DFT results

| compound | space group | system | experimental value | method | V/N [Å^3/atom] |
|---|---|---|---|---|---|
| LiFe2WO6 | Fdd2 | - | - | r2SCAN+U | 10.8 |
| TlIn5S8 | C2/m | - | - | r2SCAN+rVV10 | 23.4 |
| CrWCl6 | P-62m | - | - | r2SCAN+U+rVV10 | 24.4 |
| FeHfO3 | Cmcm | - | - | r2SCAN+U | 10.4 |
| HgIBr | Cmc21 | - | - | r2SCAN+rVV10 | 35.8 |
| H2B2P2O9 | C2 | - | - | r2SCAN meta-GGA | 10.1 |
| Cu2MnCl4 | Cmmm | - | - | r2SCAN meta-GGA | 20.3 |
| rocksalt rubidium iodide | - | - | volume = 49.47 Å³/atom (diffraction) | DFT (PBEsol) | 48.6 |
| KAg2BaTe4 | I4mm | - | - | r2SCAN+rVV10 | 30.7 |
| Cs5Rb3Ca4Cl16 | Pmc2_1 | spin polarisation off | - | r2SCAN+rVV10 | 34.3 |
| WNbC2 | Imm2 | - | - | SevenNet-0 (machine-learned potential) | 11.2 |
| Li2Pd3Ag | P-3m1 | - | - | r2SCAN meta-GGA | 14.5 |